Computed values

According to PBEsol ΔSCF, scaled to measurement, orthorhombic LaGdO₃ (lanthanum gadolinium oxide) (Pnma) has an estimated lowest 4f→5d absorption energy of Ce³⁺ of 3.78 eV.
According to r²SCAN+U+rVV10, monoclinic Rb₃K₃CrI₈ (C2/m) has a magnetic ordering (Curie) temperature of 1.5 K, a magnetic ordering temperature in the mean-field approximation of 2.0 K, a ΘCW of 2.0 K and a spin wave (SW) bandwidth WSW of 0.51 meV.
According to r2SCAN, monoclinic MgGa₄O₇ (C2/c) (300 K) has an upper cut-off frequency enclosing 50% of the integrated spectral thermal conductivity κ(ω) for 100 nm grains of 94 cm-1 and an upper cut-off frequency enclosing 90% of the integrated spectral thermal conductivity κ(ω) for 100 nm grains of 253 cm-1.
According to HSE06, monoclinic Ba₇Ca₂Mn₃Cr₂O₂₀ (C2/m) has a calculated band gap of 2.23 eV.
At the r²SCAN+rVV10 level, triclinic C₆H₁₈CoHgN₄S₅Sb₂ (P-1) shows an energy above the convex hull of 88 meV/atom, a cohesive energy of 3.85 eV atom⁻¹, a mass density of 3.15 g/cm^3 and an energy of formation including the spin-orbit interaction of -0.220 eV atom⁻¹.
At the PBEsol level, orthorhombic CaAgZnSi₂ (F222) (F222 ordering) shows a formation energy per atom of -0.36 eV atom⁻¹.
At the r2SCAN level, a (110) slab of tetragonal Ti₂V₃H (I-4m2) shows a surface energy γ of 2.08 J/m^2.
At the r²SCAN+rVV10 level, orthorhombic ZnSb(010) grown on orthorhombic CsS(101) shows a work per unit area to separate the interface into two free surfaces of 0.18 J/m^2, a shortest nearest-neighbor distance across the interface of 3.73 Å and a dipole potential step across the interface of 1.34 eV.
According to r²SCAN+U, rhombohedral MgNi₂WO₆ (R3) has a hole eff. mass (ab plane) of 3.3 m₀ and a mh* along c of 47 m₀.
According to r2SCAN, HfSc2Cu (P4/mmm) has a formation energy per atom of -0.09 eV atom⁻¹.
At the PBEsol with its own U and V level, ε-FeSi (P213) (on the r2SCAN structure) (remark: with U alone) shows a local spin moment on Fe of 2.24 μB.
At the PBEsol level, monoclinic YInSi₂O₇ (C2) shows a cell volume per atom of 12.4 A^3/atom.
According to r²SCAN+rVV10, orthorhombic La₂NiBi (Pnma) has a shear modulus μ of 28.9 GPa, a tensile modulus of 73.4 GPa, a Poisson's ratio (μ) of 0.27, a mass density of 7.89 g/cm^3, a bulk modulus −V(∂P/∂V) of 52.6 GPa and a universal elastic anisotropy (AU) of 0.15.
At the r2SCAN level, Ti3TaSn2 (Cmmm) (remark: metallic, and in good metals electrons carry most of the heat) shows a bulk/shear modulus ratio of 2.30, a speed of sound (longitudinal) of 4.91 km s⁻¹, a shear sound velocity of 2.58 km s⁻¹, an average acoustic velocity of 2.88 km s⁻¹, a ΘD of 326 K and a minimum lattice thermal conductivity of 0.81 W/mK.
At the r²SCAN shifted to the HSE06 gap level, orthorhombic Rb₂HfO₃ (Cmcm) shows a refractive index for 589 nm light polarised parallel to the a-axis of 1.75, a RI at 589 nm (along b) of 1.80 and a c-axis refractive index at 589 nm of 1.77.
At the r²SCAN+rVV10 level, monoclinic C₅RuSe₅ (C2/c) (under an applied pressure of 2 GPa) shows a cell volume per atom of 21.9 A^3/atom.